Task: estimate the r2SCAN result for LaIrAl4 in #63.
Answer: La 5d partial density of states at the Fermi level per eV per La atom 0.47, La 4f partial density of states at the Fermi level per eV per La atom 0.085, Ir 5d partial density of states at the Fermi level per eV per Ir atom 0.26 and Al 3p partial density of states at the Fermi level per eV per Al atom 0.22

Q: What does r2SCAN give for CuZn7 in P-6m2 (remark: metallic, and in good metals electrons carry most of the heat)?
A: The K/μ is 1.76, the longitudinal sound velocity is 4.83 km s⁻¹, the sound velocity v_T (shear mode) is 2.75 km s⁻¹, the Debye-averaged speed of sound is 3.05 km s⁻¹, the Debye temperature T_D is 381 K and the minimum phonon thermal conductivity is 1.0 W/m·K.

Task: estimate the r2SCAN result for Nb4V2C3 in #157.
Answer: heat of formation -0.56 eV/atom

Q: What does HSE06 give for SrMgZnN2 in #12?
A: The computed minimum direct band gap is 1.83 eV.

Task: estimate the r2SCAN result for Zn3(BO3)2 in #2.
Answer: static k value 7.0

Q: What does LDA give for Cs4HgP2 in R-3m?
A: The harmonic average of the effective mass of holes over crystal directions is 1.123 m_e.

Task: estimate the PET-MAD-S 1.6 (machine-learned potential) result for Ta4VRe6Si in #38.
Answer: G_H 106.4 GPa, VRH Young's modulus 273.6 GPa, frequency of the highest optical mode at Γ in the computed cell 246.2 cm^-1, enthalpy of mixing ΔH_mix from the Cmmm end members V5Re6Si and Ta5Re6Si 26.19 meV atom⁻¹, ν_VRH 0.286 and polycrystalline longitudinal elastic wave velocity v_l 4.526 km s⁻¹

Q: What does r2SCAN give for Na2RhF8 in #12?
A: The d_NN(Rh–F) is 1.83 Å, the shortest F–F distance is 2.00 Å and the d_NN(Na–F) is 2.25 Å.

Task: estimate the r2SCAN+rVV10 result for Cs3Sm2HoTe6 in C2/m.
Answer: heat of formation -1.67 eV/atom

Task: estimate the HISS result for the Y2NiZn (110) surface in #123 (9.7 Å thick film).
Answer: computed energy gap 0.00 eV

Q: What does r2SCAN with HSE06 band edges give for a Mg vacancy defect (Vac_Mg) in Mg8B5N10I in #74 (Wyckoff position 8i (0.2, 0.25, 0.03), at the chemical potential limit that most favours the defect)?
A: The formation energy at the VBM for charge state +2 is 4.83 eV, the formation energy at the VBM for charge state +1 is 5.13 eV, the formation energy at the VBM for charge state -1 is 6.61 eV and the formation energy at the VBM for charge state -2 is 8.91 eV.

Q: What does PBEsol give for Cd4MgZnSe5Te in #8?
A: The heat of formation is -0.63 eV/atom.

Task: estimate the r2SCAN+rVV10 result for La10Bi3Sb3 in #189.
Answer: computed energy gap 0.00 eV

Q: What does r2SCAN give for Zn3Ti2O7 in Cmc21?
A: The bulk elastic modulus is 171 GPa.

Task: estimate the MACE-MPA-0 (machine-learned potential) result for CdLa2MnO6 in #146 (R3 configuration, 57% heteroatomic pairs).
Answer: G_H 38.40 GPa, VRH Young's modulus 104.8 GPa, frequency of the highest optical mode at Γ in the computed cell 602.6 cm^-1, total energy with respect to the R-3-ordered phase 53.36 meV atom⁻¹, ν_VRH 0.364 and polycrystalline longitudinal elastic wave velocity v_l 5.269 km s⁻¹

Q: What does PBEsol give for TiTaNb in P3m1?
A: The θ_D from elastic constants is 284.1 K.
As measured, TiTaNb (alloy, Im-3m) has a Debye temperature of 222 K (calorimetric, T³ term of normal-state heat capacity).

Q: What does r2SCAN give for DyGaSn in #63?
A: The atomic volume is 23.7 Å^3/atom.

Q: What does r2SCAN+DMFT at 600 K with a fixed double counting, paramagnetic give for ZrCrGe in #62 (double counting: fixed, bands: r2scan, kelvin: 600)?
A: The DMFT bandgap E_g in the PM phase is 0.0 eV, the local magnetic moment at long times in dynamical mean-field theory is 0.88 μB and the instantaneous local moment (DFT+DMFT) is 2.24 μB.

Q: What does Boltzmann equation in r2SCAN give for ZnCN2 in #166 (temperature: 300)?
A: The lattice thermal conductivity (κ_xx + κ_yy + κ_zz)/3 at 300 K in r2SCAN is 5 W/m·K, the lowest principal lattice thermal conductivity at 300 K from the phonon Boltzmann equation with r2SCAN force constants is 3.85 W/m·K, the lattice thermal conductivity anisotropy ratio κ_max/κ_min at 300 K (BTE, r2SCAN) is 1.94, the ⟨Γ/ω⟩ (phonon BTE, r2SCAN, 300 K) is 6.69 % and the relative coherence contribution to the lattice thermal conductivity at 300 K (BTE, r2SCAN) is 11.07 %.

Q: What does rVV10 give for V2Se in #129?
A: The density of electronic states g(E) within roughly 0.2 eV on either side of the Fermi level is 0.887 states/eV per atom.

Task: estimate the r2SCAN with HSE06 band edges result for antisite Pt on the Zn sublattice (Pt_Zn) in ZnPtF6 in #148 (at the chemical potential limit most favorable to the defect) (remark: further charges may be stable).
Answer: energy of defect formation with the Fermi level at the gap centre 0.36 eV

Q: What does r2SCAN give for YPtAg2 in #139?
A: The imaginary part of the interband dielectric function at 3 eV is 16 and the imaginary part of the interband dielectric function at 5 eV is 7.1.

Task: estimate the HISS result for ZrPt8 in I4/mmm.
Answer: atomic volume 15.4 Å^3/atom

Q: What does r2SCAN give for Cr3PdB3 in Cmcm?
A: The atomic volume is 10.1 Å^3/atom.

Q: What does r2SCAN+rVV10 shifted to the HSE06 gap give for BaGa2Cl8 in #13?
A: The direct absorption edge (α = 1 μm⁻¹) is 6.05 eV, the computed absorption onset relative to the band gap is 0.14 eV, the direct absorption edge (α = 10 μm⁻¹) is 6.53 eV, the α at 589 nm (direct transitions only) is 0.00 per μm and the ideal solar cell efficiency for a 0.5 μm thick absorber with direct absorption only is 0.0 %.

Task: estimate the r2SCAN+rVV10 result for La5GeTe4 in #87.
Answer: imaginary part of the interband dielectric function at 0.5 eV 7.4, imaginary part of the interband dielectric function at 0.75 eV 2.3, imaginary part of the interband dielectric function at 1 eV 1.5, imaginary part of the interband dielectric function at 1.25 eV 1.3, imaginary part of the interband dielectric function at 1.5 eV 3.8 and imaginary part of the interband dielectric function at 2 eV 5.6

Q: What does r2SCAN give for TeO3 in #62?
A: The heat of formation is -0.95 eV/atom.
In experiments on TeO3 (R-3c), the formation enthalpy is -83.6 kcal/mol.

Task: estimate the r2SCAN result for garnet Li3Nd3W2O12.
Answer: rms atomic displacement of lithium per Cartesian direction at 298 K 0.096 Å, rms atomic displacement of neodymium per Cartesian direction at 298 K 0.068 Å, rms atomic displacement of tungsten per Cartesian direction at 298 K 0.062 Å and rms atomic displacement of oxygen per Cartesian direction at 298 K 0.077 Å

Task: estimate the r2SCAN result for LiVO2Cl2 in #4.
Answer: energy above the convex hull 33 meV atom⁻¹, cohesive energy per atom 4.50 eV/atom and calculated density 2.73 g/cm^3

Q: What does PBEsol give for Cu2HgSnS3Te in Cm (+5.4% shear strain between [001] and [010]) (remark: doubtful: the average over energy may be far from the value at the Fermi level itself, and can even change the other way)?
A: The density of electronic states g(E) within roughly 0.2 eV on either side of the Fermi level is 0.067 states/eV per atom.

Task: estimate the r2SCAN+rVV10 result for the Ba2GeSe2S2 (10-1) surface in #11 (Ba-terminated, with S beneath, from the bulk band edges).
Answer: valence band maximum below the vacuum level 4.17 eV

Task: estimate the HSE06 result for a pair made of Mn on the Ga site and In on the Ga site (Mn_Ga–In_Ga) in wurtzite GaN.
Answer: binding energy for In_Ga⁰ + Mn_Ga²⁺ ⇌ (In_Ga-Mn_Ga)²⁺ (energy released on pairing) 0.11 eV, binding energy for In_Ga⁰ + Mn_Ga⁺ ⇌ (In_Ga-Mn_Ga)⁺ (energy released on pairing) 0.13 eV, binding energy for In_Ga⁰ + Mn_Ga⁰ ⇌ (In_Ga-Mn_Ga)⁰ (energy released on pairing) 0.13 eV and binding energy for In_Ga⁰ + Mn_Ga⁻ ⇌ (In_Ga-Mn_Ga)⁻ (energy released on pairing) -0.02 eV